Computed values

1. SnS₂ (No. 166), O at the S position, site 6c at 0 0 0.14: r2SCAN+rVV10 with HSE06 band edges number of unpaired electrons in the +1 charge state 1, number of unpaired electrons in the 0 charge state 0.00
2. CsBe4P3 (P4/mmm): GGA-PBEsol lowest optical phonon frequency at Γ (imaginary shown as negative) 74.53 cm^-1
3. CaPbO₃ (No. 62): r²SCAN elastic modulus c44 41.6 GPa, elastic modulus c55 62.2 GPa, elastic modulus c66 65.4 GPa
4. Ti4Zn3 (P6/mmm): r²SCAN electron occupation of the 3d subshell per titanium atom 3.1, normalized first moment of the occupied Ti 3d projected density of states about E_F -1.02 eV, electron occupation of the 3d subshell per zinc atom 9.9, normalized first moment of the occupied Zn 3d projected density of states about E_F -7.27 eV
5. Hf2Ni21B6 (Fm-3m): r²SCAN degree of cancellation of the positive thermal expansivity contribution by negative-γ phonon modes at T = 300 K (r2SCAN meta-GGA) 0.00 %, orientationally averaged coefficient of linear thermal expansion α_L at 300 K from fully quasiharmonic r²SCAN calculations 9.8 ×10⁻⁶ K⁻¹
6. Sr(ClO₄)₂·4H₂O (No. 2), p-type conduction: HSE06 + spin-orbit coupling (remark: The holes are so heavy that they may hop rather than move in bands, which the calculation assumes) largest ratio of power factor to scattering time at 300 K 3.6 ×10¹⁰ W/(m K² s), largest ratio of power factor to scattering time at 600 K 3.6 ×10¹⁰ W/(m K² s), largest ratio of power factor to scattering time at 900 K 3.4 ×10¹⁰ W/(m K² s)
7. BaAgScF6 (P-31c): r²SCAN bulk elastic modulus 50 GPa
8. cubic CsPbCl₃, p-type conduction: HSE06 + spin-orbit coupling 600 K Seebeck coefficient when doped to 1e+18 carriers per cubic centimeter 360 uV/K, 600 K Seebeck coefficient when doped to 1e+19 carriers per cubic centimeter 177 uV/K, 600 K Seebeck coefficient when doped to 1e+20 carriers per cubic centimeter 60 uV/K
9. Ag₂GeTeO₆ (No. 146): r²SCAN Bader partial charge averaged over Ag sites 0.72 e, Bader partial charge averaged over Ge sites 2.51 e, Bader partial charge averaged over Te sites 3.37 e, Bader partial charge averaged over O sites -1.22 e
10. Zr₄PbC₃ (No. 166): Eliashberg theory (on r2SCAN's linear response, with PBEsol's spin-orbit correction) r2SCAN electronic specific heat coefficient γ, including any spin-orbit correction 9.80 mJ/(mol K²), anisotropic Migdal–Eliashberg critical temperature T_c (r²SCAN, SOC-corrected where applicable) 1.4 K, electron-phonon coupling constant 0.46, superconducting T_c within the isotropic approximation to Eliashberg theory 1.1 K, clean-limit London penetration depth (r2SCAN, with any spin-orbit correction) 60 nm, ξ_clean (r²SCAN, incl. spin-orbit coupling correction, if any) 438 nm
11. SrPdP (No. 109), -1.5% uniaxial strain along [100]: MACE-MPA-0 (machine-learned potential) lowest optical phonon frequency at Γ (imaginary shown as negative) 81.80 cm^-1
12. Au₂S (No. 224), +0.8% uniaxial strain along [111]: r²SCAN strain energy per atom 0.081 meV per atom, longitudinal stress in uniaxial tension (+) or compression (−) 0.135 GPa
13. β-Ga2O3/β-Al1.25Ga0.75O3 on β-Al1.25Ga0.75O3(010): a dielectric-dependent hybrid + spin-orbit coupling conduction band offset ΔE_c (positive if lower in β-Ga₂O₃) 1.41 eV, calculated E_g(β-Ga₂O₃) 5.26 eV, calculated E_g(β-Al₁.₂₅Ga₀.₇₅O₃) 6.74 eV
14. ordered Ga₀.₃₇₅Al₀.₆₂₅ (No. 65): r²SCAN NN Ga–Al separation 2.80 Å, minimum Al–Al interatomic distance 2.83 Å
15. KAgPbF₆ (No. 149): GGA-PBEsol lowest optical phonon frequency at Γ (imaginary shown as negative) 31.58 cm^-1
16. Ti₃C₂As (No. 194): r2SCAN with the coupling to phonons r2SCAN electronic specific heat coefficient γ, including any spin-orbit correction 17.56 mJ/(mol K²)
17. Cu₂CdGeSe₃S (No. 8), at 300 K: r²SCAN κ_ph ∥ a 4.5 W/m·K, lattice thermal conductivity κ_l in the b direction 3.9 W/m·K, c-axis phonon thermal conductivity k_ph 4.1 W/m·K
18. β-Ga₂O₃ (No. 12): PET-MAD-S 1.6 (machine-learned potential) volume per atom 11 Å³ per atom; vs observed: volume = 10.44 Å³/atom (273 K, diffraction)
19. YPSe3 (P212121): r2SCAN+rVV10 volume per atom 25 Å³ per atom
20. KCaSnCl5 (C2/c): r2SCAN+rVV10 convex hull distance ΔE_hull 79 meV per atom, cohesive energy 3.67 eV atom⁻¹, calculated density 2.50 g/cm³, formation energy E_f calculated with spin–orbit coupling (SOC) -2.025 eV atom⁻¹
21. LaPt4Ga2Al (R-3m): r²SCAN Im ε_inter at ħω = 0.5 eV 36, Im ε_inter at ħω = 0.75 eV 74, Im ε_inter at ħω = 1 eV 56, Im ε_inter at ħω = 1.25 eV 32, Im ε_inter at ħω = 1.5 eV 27, Im ε_inter at ħω = 2 eV 17
22. 2H-MoSe2 (P63/mmc), temperature: 300: r2SCAN+D4 LTC in the direction of easiest heat flow at 300 K from the phonon Boltzmann equation at the r2SCAN level 52.54 W/m·K, κ_L (avg., isotopically pure, 300 K, r2SCAN-BTE) 38.61 W/m·K, four-phonon scattering rate of heat-carrying phonons normalized to their total rate at 300 K (Boltzmann equation, r2SCAN functional) 3.0 %, phonon mean free path at which the normalized cumulative κ_L reaches 0.5 (BTE with r2SCAN, T = 300 K) 150.1 nm, lattice contribution to the thermal conductivity along a at 300 K (Boltzmann transport, r2SCAN functional) 52.54 W/m·K, lattice contribution to the thermal conductivity along b at 300 K (Boltzmann transport, r2SCAN meta-GGA) 52.54 W/m·K; vs observed: thermal conductivity = 30 W/(m K) (in the basal plane, 295 K, frequency-domain magneto-optical Kerr effect)
23. CaBi₂O₅ (No. 15): r²SCAN Bader partial charge averaged over Ca sites 1.61 e, Bader partial charge averaged over Bi sites 2.23 e, Bader partial charge averaged over O sites -1.22 e
24. HgₓZn₁₋ₓTe (x = 0.371) (No. 216), configurationally random alloy: HSE calculated band gap with SOC 1.05 eV, calculated E_g bowing factor 0.51 eV
25. Y₄N₂Se₂S (No. 12), p-type conduction: HSE06 + spin-orbit coupling largest ratio of power factor to scattering time at 300 K 7.0 ×10¹⁰ W/(m K² s), largest ratio of power factor to scattering time at 600 K 21 ×10¹⁰ W/(m K² s), largest ratio of power factor to scattering time at 900 K 38 ×10¹⁰ W/(m K² s)
26. MgSn₄Se₅ (No. 166): r2SCAN+rVV10 calculated band gap with SOC 0.00 eV
27. Cu₄Zr₇S₁₆ (No. 160), Mg at the Cu position, site 3a at 0 0 0.29, in the growth that favours it most: r2SCAN with HSE06 band edges (remark: Its formation energy is below zero at every Fermi level, so either the crystal takes up this defect in bulk, or a competing phase that would limit it isn't listed) defect formation enthalpy with the Fermi energy at midgap -0.94 eV
28. Ca3Pd7Ag2 (R-3m): r²SCAN unscreened intraband plasma energy 3.55 eV, lowest of the three principal unscreened plasma energies 2.98 eV, first (lowest) plasmon energy 8.90 eV, negative of the ratio of the real to the imaginary part of the permittivity at 633 nm 0.46, solar absorptance of an opaque sample 39 %, visible light transmittance of a 10 nm film 29 %
29. Zn(0001) on CaZrO3(001) (orthorhombic perovskite structure): r2SCAN+rVV10 (remark: this method failed a lab check: a work of adhesion's change between two substrates) interface separation energy 0.74 J/m^2, work of adhesion W_ad (at most 2γ_metal) 0.74 J/m^2
30. RuGa₃ (No. 136): r²SCAN net magnetic moment μ 0.0 μ_B/atom
31. Ni3S (C2/m): r²SCAN NN Ni–S separation 2.18 Å
32. ordered Ba₀.₂Sr₀.₈Te (No. 139), conduction-band electrons: HSE06 + spin-orbit coupling 300 K Seebeck coefficient when doped to 1e+18 carriers per cubic centimeter -437 uV/K, 300 K Seebeck coefficient when doped to 1e+19 carriers per cubic centimeter -247 uV/K, 300 K Seebeck coefficient when doped to 1e+20 carriers per cubic centimeter -100 uV/K, 300 K Seebeck coefficient when doped to 1e+21 carriers per cubic centimeter -22 uV/K